DFT results

compound  symmetry  case  functional  remark  result  expt.
MgIn2Te4 (magnesium indium telluride)  No. 111  -  r²SCAN+rVV10  -  G-modulus 14.8 GPa; elastic modulus 38.1 GPa; Poisson's ratio ν 0.29; density 5.16 g/cm3; bulk modulus (K) 29.7 GPa; A_U 1.2  MgIn2Te4 (β-Cu2HgI4 type, I-42m): density = 5.39 g/cm³
film of P-6m2 WN(0001) on Pnma BaCO3(100)  -  -  r²SCAN+rVV10  this method failed a lab check: work of separation  work of separation 1.49 J m⁻²  -
CH3NdO7S  No. 76  -  r²SCAN+rVV10 shifted to the HSE06 gap  -  real part of the refractive index at 589 nm with the electric field perpendicular to c 1.68; refractive index for 589 nm light polarised parallel to the c-axis 1.66  -
Rb2CuFeSe4  No. 70  -  r²SCAN+rVV10  -  plasma energy ħω_p 1.25 eV; root-mean-square Fermi velocity 2.76 ×10⁵ m/s; figure of merit ρ_0λ 92.5 ×10⁻¹⁶ Ω m²; lowest plasma frequency ω_p 1.18 eV; highest plasma frequency ω_p in any direction 1.30 eV; resistivity–mean free path product along the best axis 83.2 ×10⁻¹⁶ Ω m²  -
SrMn2O6  P-31m  -  r²SCAN+U  -  mean imaginary part of the interband dielectric function from 800 to 2500 nm 6.0  -
TaNi9Si2  No. 123  -  DFT (r2SCAN)  -  interband imaginary permittivity ε″ at 0.5 eV 20; interband imaginary permittivity ε″ at 0.75 eV 45; interband imaginary permittivity ε″ at 1 eV 53; interband imaginary permittivity ε″ at 1.25 eV 53; interband imaginary permittivity ε″ at 1.5 eV 54; interband imaginary permittivity ε″ at 2 eV 29  -
Ca3AgZn3  No. 12  -  DFT (r2SCAN)  -  enthalpy of formation -0.27 eV/atom  -
BaBi2Al4O12  No. 87  -  hybrid DFT (HSE06)  -  theoretical direct band gap 3.34 eV; theoretical E_g (with SOC) 3.38 eV; theoretical direct band gap with SOC 3.38 eV  -
RbK2ZnF6  No. 14  -  DFT (r2SCAN)  -  volume 17.1 Å^3/atom  -
CaLaPd10  No. 47  -  DFT (r2SCAN)  -  La quadrupolar coupling constant C_Q (absolute value) 47.2 MHz; frequency of the uppermost La NQR line 10.1 MHz  -
P-421m BaS3(100) on top of P42/mnm SnO2(110), fit 2  -  -  r²SCAN+rVV10 with HSE06 band edges  -  E_v(BaS3) - E_v(SnO2) 2.00 eV; E_c(BaS3) - E_c(SnO2) 1.60 eV  -
Ga2Te5 (digallium pentatelluride)  No. 87  Nb on the Ga site, with 6.25% niobium  hybrid DFT (HSE06)  -  theoretical widest DOS gap near the Fermi level E_F 1.143 eV; theoretical E_gap (HOMO-LUMO) 1.143 eV; total spin moment per cell 2 μB; largest atomic spin magnetic moment 1.453 μB  Ga2Te5 (I4/m): smallest direct gap = 1.36 eV (film, optical absorption corrected for scattering)